r2SCAN run on SrS3 (Aea2, no. 41), -1.2% (001) biaxial strain finished: orientationally averaged effective hole mass (harmonic average) = 0.756 mₑ, energy difference ΔE with respect to the unstrained lattice = 1.396 meV atom⁻¹, average of the two in-plane principal stresses (tension taken as positive) = -0.670 GPa
LDA+U run on Mg2HgSe2Te (Cm, no. 8) (remark: doubtful) finished: orientationally averaged effective hole mass (harmonic average) = 0.277 mₑ
GLLB-SC run on LiTaO3 (Pnma, no. 62), at p = 3 GPa finished: orientationally averaged effective hole mass (harmonic average) = 3.756 mₑ
r2SCAN run on Ga4AlAs3Sb2 (Imm2, no. 44), at p = 1 GPa finished: orientationally averaged effective hole mass (harmonic average) = 0.122 mₑ
PBEsol run on cubic CsPbBr3 (Pm-3m, no. 221) finished: orientationally averaged effective hole mass (harmonic average) = 0.137 mₑ [measured: CsPbBr3 (Pnma): hole mass = 0.24 m_e (single crystal, angle-resolved photoelectron spectroscopy)]
mBJ run on KTl2InF4 (Pm, no. 6) finished: orientationally averaged effective hole mass (harmonic average) = 1.918 mₑ
r2SCAN run on RbMg4PAs2 (P4/mmm, no. 123) finished: orientationally averaged effective hole mass (harmonic average) = 0.743 mₑ
r²SCAN+D3(BJ) run on C7BrF4N (Pna21, no. 33) (remark: doubtful) finished: orientationally averaged effective hole mass (harmonic average) = 3.785 mₑ
OFR2 run on Pb3S2Se (Immm, no. 71) (remark: doubtful) finished: orientationally averaged effective hole mass (harmonic average) = 0.127 mₑ
TASK run on SnCl2F (I4/mmm, no. 139) (remark: doubtful) finished: orientationally averaged effective hole mass (harmonic average) = 0.560 mₑ
PBEsol run on CrRhF6 (P-31c, no. 163) finished: orientationally averaged effective hole mass (harmonic average) = 4.230 mₑ, largest on-site spin moment = 2.732 μB
LDA run on Ca2SbH (P4/nmm, no. 129) (remark: doubtful: the gap is so narrow that the bands may be inverted) finished: orientationally averaged effective hole mass (harmonic average) = 0.403 mₑ
optPBE-vdW run on PbZrO3 (Pbam) (remark: doubtful) finished: orientationally averaged effective hole mass (harmonic average) = 0.728 mₑ
GLLB-SC run on Rb2TeCl4Br2 (I4/mmm), -1.6% uniaxial strain along [110] finished: orientationally averaged effective hole mass (harmonic average) = 1.597 mₑ
r²SCAN+D3(BJ)-ATM run on In2GaAl2N5 (R3m, no. 160) finished: orientationally averaged effective hole mass (harmonic average) = 0.456 mₑ
r2SCAN run on ZnSn3O4 (I4mm) finished: orientationally averaged effective hole mass (harmonic average) = 1.010 mₑ
r2SCAN run on CuAgMgSiSe2Te2 (C2, no. 5) (remark: doubtful) finished: orientationally averaged effective hole mass (harmonic average) = 0.344 mₑ
PBEsol run on Mg3BN3 (P63/m, no. 176) finished: orientationally averaged effective hole mass (harmonic average) = 1.955 mₑ, polycrystalline shear modulus in the Voigt-Reuss-Hill approximation = 91.96 GPa, isotropic Young's modulus in the Voigt–Reuss–Hill (VRH) scheme = 226.1 GPa, elastic constant C11 = 288.6 GPa, elastic constant C12 = 64.73 GPa
PBEsol run on SnSi5 (C2/m, no. 12) (remark: doubtful: the gap is so narrow that the bands may be inverted) finished: orientationally averaged effective hole mass (harmonic average) = 0.186 mₑ
r2SCAN run on NaAgC2 (P4/mmm, no. 123) finished: orientationally averaged effective hole mass (harmonic average) = 0.894 mₑ
r2SCAN run on Al3Ga3S6TeSe2 (Cm, no. 8), +2% (001) biaxial strain finished: orientationally averaged effective hole mass (harmonic average) = 0.836 mₑ, energy difference ΔE with respect to the unstrained lattice = 4.529 meV atom⁻¹, average of the two in-plane principal stresses (tension taken as positive) = 1.567 GPa
r²SCAN+rVV10 run on C2H6N4S2 (P21/c) (remark: doubtful) finished: orientationally averaged effective hole mass (harmonic average) = 2.535 mₑ
PBEsol run on SrMgSF2 (P4mm, no. 99) (remark: doubtful) finished: orientationally averaged effective hole mass (harmonic average) = 0.814 mₑ
LDA run on K2PdS2 (Cmc21, no. 36) (remark: doubtful) finished: orientationally averaged effective hole mass (harmonic average) = 1.519 mₑ
r²SCAN+D3(BJ) run on C4H2N4S4 (C2/c, no. 15), at p = 6 GPa (remark: doubtful) finished: orientationally averaged effective hole mass (harmonic average) = 2.129 mₑ
r2SCAN run on Hf3Pt2NiGe3 (P3m1, no. 156) finished: orientationally averaged effective hole mass (harmonic average) = 0.412 mₑ
r2SCAN run on AcLaTl2Te3Se (C2/m), Cm order with 42% unlike pairs finished: orientationally averaged effective hole mass (harmonic average) = 0.317 mₑ, ΔE relative to the Pm configuration = -1.317 meV atom⁻¹
TPSS run on HfGeSi2O8 (P3, no. 143) (remark: doubtful) finished: orientationally averaged effective hole mass (harmonic average) = 2.393 mₑ
rev-vdW-DF2 run on Tl5InS4 (C2/m) finished: orientationally averaged effective hole mass (harmonic average) = 0.600 mₑ
r2SCAN run on Rb3KThSe4 (P1, no. 1) (remark: doubtful) finished: orientationally averaged effective hole mass (harmonic average) = 1.492 mₑ
optB88-vdW run on Pb5STe4 (C2/m, no. 12) (remark: doubtful) finished: orientationally averaged effective hole mass (harmonic average) = 0.140 mₑ
PBEsol run on SnGeSTe (Pm, no. 6), uniaxially strained by -1.5% along [010] (remark: doubtful: the gap is so narrow that the bands may be inverted) finished: orientationally averaged effective hole mass (harmonic average) = 0.292 mₑ